Calculated properties

Within DFT-r2SCAN, Rb3K2Au4Cl in R-3m is found to have a density of 5.96 g/cm³ and a cohesive energy of 2.56 eV/atom.
Ag3U4O13 in Amm2 was studied in r2SCAN+U, where its largest atomic moment equals 0.87 μB, its magnetisation equals 0.02 T, its size of the spin polarisation at Fermi level equals 0.0 % and its lead of parallel spins over the best other order equals 683 meV per magnetic atom.
Ba2ZnAs2 in Ibam was studied in r2SCAN+rVV10, where its energy above competing phases equals -57 meV/atom.
CaMg2Sb2 in P-3m1 (at 1 GPa) was studied in GLLB-SC, where its calculated band gap equals 1.6 eV.
LiBr in Fm-3m (on the lattice of LiCl) was studied in HSE06@PBE, where its calculated band gap equals 6.9 eV. When unstrained LiBr (rock salt, Fm-3m) is measured, the band gap is 7.6 eV (mostly low-temperature values).
NaSnTeI in P4/nmm was studied in r2SCAN+rVV10, where its magnetic moment equals 0.0 μB/atom.
Within DFT-r2SCAN, Na2Ni3S4 in P1 is found to have a density of 3.63 g/cm³, an energy above competing phases of 88 meV/atom and a cohesive energy of 3.77 eV/atom.
Na2Li4S3 in Amm2 was studied in r2SCAN+rVV10, where its density equals 1.96 g/cm³ and its cohesive energy equals 3.38 eV/atom.
NiAs-type MnO in P6_3/mmc (u: 6.2, double counting: following, kelvin: 600) was studied in PBEsol+DMFT at 600 K with U = 6.2 eV, where its magnetic ions' share of the states at the poorer edge of the gap by DMFT, taken as 0 if there is no gap or a wide band sets it equals 0.0 %.
Within SCAN, SiTiN2 in R-3m is found to have a density of states within about 0.2 eV of the Fermi level of 0.152 states/eV per atom and a mean Fermi velocity of 4.069 10⁵ m/s.
TlTaS3 in Pnma was studied in r2SCAN, averaged at 300 K, where its mean hole mass equals 1.27 mₑ.
Within DFT-r2SCAN, CaO in P63/mmc is found to have a calculated band gap of 4.4 eV. Measurements on CaO (rocksalt, Fm-3m) find a band gap of 6.9 eV.
Rb2NiCl6 in I4/mmm was studied in r2SCAN+rVV10, where its density equals 3.31 g/cm³, its energy above competing phases equals 88 meV/atom and its cohesive energy equals 3.02 eV/atom.
antifluorite Rb2Se in Fm-3m ((001) biaxial strain, ε = +2.4%) was studied in HSE06@PBE, where its calculated smallest direct gap equals 2.839 eV.
Li5Zr2 in R-3m was studied in DFT (LDA), where its density of states within about 0.2 eV of the Fermi level equals 0.697 states/eV per atom.
Within GW (G0W0@r2SCAN), Li2BeTiO4 in Pc is found to have a calculated band gap of 7.8 eV.
Si5N7 in P-1 was studied in DFT-r2SCAN, where its formation energy equals -1.2 eV/atom.
SrNiRuB2 in P4/nmm was studied in DFT-r2SCAN, where its formation energy equals -0.3 eV/atom.
cubic ReO3 was studied in DFT-PBE, where its shear modulus equals 127 GPa and its Young's modulus equals 325 GPa. When ReO3 (Pm-3m) is measured, the shear modulus is 125.76 GPa (cubic, 293 K, Hill average from single-crystal elastic constants, resonance).
LaSO in Cmce (-0.75% uniaxial deformation along [100]) was studied in DFT-PBEsol, where its calculated band gap equals 1.4 eV. Experiment gives LaSO (Cmce) an optical gap of 2.56 eV (the onset of absorption within the sulphur pairs, at an unstated temperature, by diffuse reflectance, on a powder).
Within r2SCAN+U, Ag4U3O10 in Cmmm (remark: the magnetic order is undecided) is found to have a largest atomic moment of 0.88 μB, a magnetisation of 0.04 T and a size of the spin polarisation at Fermi level of 2 %.
Within DFT-r2SCAN, Sc2O3 in R-3c is found to have an electronic permittivity of 4.39, a lowest optical vibration at Γ of 209 cm⁻¹ and a highest vibration at Γ, with the longitudinal shift of 729 cm⁻¹. When Sc2O3 (Ia-3) is measured, the electronic permittivity is 4 (from n squared).
fluorite CdF2 in Fm-3m (+2.25% biaxial strain in the (001) plane) was studied in DFT-PBEsol, where its lowest optical phonon at the zone centre (negative if imaginary) equals 194.2 cm⁻¹.
K3TaS4 in P-43m was studied in r2SCAN+rVV10, where its volume equals 58 Å³/atom. As measured, K3TaS4 (Pnma) has a volume of 29.71 Å³/atom (293 K, diffraction).
Al13Ga19In4N36 doped with mercury was studied in HSE06 with charge correction, and PBE+U band edges corrected to HSE06, where its luminescence energy equals 2.21 eV.
A neutral Zn-on-Ni antisite defect (Zn(Ni)) in NiCu2Zn in P4/mmm (relative to the pure elements, supercell of 32 atoms) was studied in SevenNet-0 (machine-learned potential), where its formation energy equals 0.1 eV.
Within DFT-PBEsol, BaCaPd in I4mm (wavelength: 532, thickness: 10) is found to have a least plasma energy over polarisations of 1.34 eV, a reflectance at 532 nm of 51 %, a plasmonic quality −ε1/ε2 at 532 nm of 0.57, a lightness L* of 78, a redness a* of 4 and a yellowness b* of 10.
C49 TiSi2 in Cmcm was studied in DFT-PBEsol (remark: without LO-TO splitting), where its highest zone-center phonon equals 467 cm-1.
Within DFT-HSE06, RhAsSe in P2_13 is found to have a calculated least direct gap of 1.96 eV.
ZrSn2PtSe8 in P2/m was studied in r2SCAN+D3(BJ), where its volume equals 25 Å³/atom.
Within HSE06@PBE, alpha-GaN is found to have a calculated band gap of 3.2 eV. Experiment gives it a band gap of 3.51 eV (wurtzite, 2 K).
Cd2AsPSe6 in R3 was studied in rVV10, where its shear modulus (Hill average) equals 14.78 GPa, its Young's modulus (Hill average) equals 38.16 GPa, its highest zone-centre vibration of the computed cell equals 393.7 cm⁻¹, its energy of mixing from CdPSe3 and CdAsSe3 in the R-3 structure equals 2.756 meV/atom and its Poisson's ratio (Hill average) equals 0.291.